Calculated properties

rev-vdW-DF2 predicts that WMo3Se4Te4 in P3m1 has a lattice parameter a of 3.418 Å and a cell parameter along the c axis of 27.10 Å.
PBEsol gives otavite (CdCO3) a lattice parameter a of 4.960 Å, a cell parameter along the c axis of 16.18 Å, a density ρ of 4.984 g/cc, a mean nearest-neighbour (NN) spacing of 1.495 Å, a shortest Cd–neighbor distance in the first coordination shell of 2.296 Å and a longest Cd bond length in the first coordination shell of 2.296 Å. Experimentally, it has a = 4.92, c = 16.295 Å (powder XRD) and a density of 5.024 g/cm³ (otavite, X-ray cell).
r2SCAN predicts that In4NPAs2 in R3m has a lattice parameter a of 4.090 Å and a cell parameter along the c axis of 40.39 Å.
PBEsol predicts that CaPbTi2O6 in Pmm2 has a lattice parameter a of 3.744 Å, a unit-cell parameter b of 7.573 Å, a cell parameter along the c axis of 4.468 Å, a density ρ of 5.755 g/cc, a mean nearest-neighbour (NN) spacing of 1.960 Å and a shortest O–neighbor distance in the first coordination shell of 1.754 Å.